formula & space group & system & theory & theoretical electronic band gap [eV] & observed \\
\hline
InPd2Y5 & I4/mcm & - & r²SCAN & 0.00 & - \\
Cd6Si2N & Fm-3m & - & LAK & 0.00 & - \\
Cu2SrO2 & I41/amd & - & RPBE & 1.73 & band gap 3.2 eV (p-type) \\
InAgZr2 & I4/mmm & - & r²SCAN & 0.00 & - \\
BaCu2Se2 & P-3m1 & - & r²SCAN & 0.93 & BaCu2Se2 (Pnma): optical gap 1.8 eV (roughly, at room temperature, by optical transmission and diffuse reflectance, on a polycrystal) \\
LiYMg2S4 & P2/m & - & r²SCAN & 2.17 & - \\
In2Sc3Se6 & C2/m & - & HSEsol & 0.00 & - \\
AgC5N6H3 & P21/c & [001] axis strained uniaxially by -1.2% & HSE06 & 2.73 & - \\
Cr2Mo3V2 & C2/m & - & r²SCAN & 0.00 & - \\
Al5GaN6 & P3m1 & [0001] axis strained uniaxially by -2% & HSE06 & 4.18 & - \\
UKCs2Cl6 & Fm-3m & - & r2SCAN+U & 2.24 & - \\
SnLa2Se5 & Pbam & - & HSE06 & 0.00 & SnLa2Se5 (phase not stated): optical gap 1.65 eV \\